First-principles data

tetragonal La<sub>2</sub>Zn<sub>4</sub>In<sub>3</sub>Ga (P-4m2)
functional: r2SCAN
atomic volume: 22.1 Å³/atom

orthorhombic Y<sub>2</sub>Ir<sub>2</sub>Ag (Immm)
functional: PBEsol
atomic volume: 20.2 Å³/atom

tetragonal BeZnS<sub>2</sub> (P-4m2)
functional: PET-OMat-S (machine-learned potential)
atomic volume: 17.2 Å³/atom

AgMgGaTe3 (Cm)
functional: r²SCAN+rVV10
atomic volume: 31.4 Å³/atom

orthorhombic Na<sub>2</sub>SnGeO<sub>4</sub> (Pmn2<sub>1</sub>)
functional: r2SCAN
atomic volume: 14.6 Å³/atom

orthorhombic Sc<sub>3</sub>ON<sub>2</sub> (Immm)
functional: r2SCAN
atomic volume: 11.2 Å³/atom

stannite Cu<sub>2</sub>CdGeTe<sub>4</sub>
functional: PET-MAD-S 1.6+D3(BJ) (machine-learned potential)
atomic volume: 28.1 Å³/atom

orthorhombic Ca<sub>3</sub>Zn<sub>6</sub>Ga<sub>5</sub> (Pmmn)
functional: r2SCAN
atomic volume: 18.4 Å³/atom

triclinic C<sub>18</sub>H<sub>12</sub>Br<sub>4</sub> (P-1), P = 8 GPa
functional: HSE06+D3(BJ)
atomic volume: 9.3 Å³/atom

monoclinic Rb<sub>2</sub>GeCl<sub>2</sub>F<sub>4</sub> (C2/m)
functional: r2SCAN
atomic volume: 20.7 Å³/atom

Sn3GeSe4 (Cm), at 0.5 GPa
functional: PBEsol
atomic volume: 29.6 Å³/atom

rhombohedral HgZn<sub>5</sub>S<sub>4</sub>Te<sub>2</sub> (R3)
functional: Stillinger-Weber (force field)
atomic volume: 23.7 Å³/atom

EuPSe3 (P21/c)
functional: r²SCAN+rVV10
atomic volume: 25.8 Å³/atom
expt.: volume 26.50 Å³/atom (diffraction)

trigonal BaFeSO<sub>6</sub> (P312)
functional: r²SCAN+rVV10
atomic volume: 12.4 Å³/atom

cubic CoFe<sub>2</sub>Si (Fm-3m)
functional: MACE-MPA-0 (machine-learned potential)
atomic volume: 11.1 Å³/atom

cubic Li<sub>2</sub>CuAl (F-43m)
functional: PBEsol
atomic volume: 13.4 Å³/atom

Bi3O3(PO4) (C2/m)
functional: r2SCAN
atomic volume: 14.7 Å³/atom

LuVO3 (Pnma)
functional: r²SCAN+U
atomic volume: 10.9 Å³/atom

monoclinic Pb<sub>2</sub>CdSn<sub>3</sub>S<sub>6</sub> (C2/m)
functional: HSE06
atomic volume: 25.4 Å³/atom

AgAlTe2 (P3m1)
functional: HSE06
atomic volume: 26.9 Å³/atom
expt.: AgAlTe2 (I-42d): volume 29.31 Å³/atom (diffraction)

monoclinic Fe<sub>21</sub>Al<sub>9</sub>O<sub>40</sub> (C2)
functional: r²SCAN+U
atomic volume: 10.2 Å³/atom

V2Au (C2/m), -1.6% uniaxial strain along [001]
functional: PBEsol
atomic volume: 14.3 Å³/atom

orthorhombic Pb<sub>2</sub>CeS<sub>4</sub> (Pbam)
functional: r²SCAN+rVV10
atomic volume: 26.5 Å³/atom

orthorhombic ordered PtGe<sub>0.5</sub>Si<sub>0.5</sub> (Pmc2<sub>1</sub>)
functional: r2SCAN
atomic volume: 15.8 Å³/atom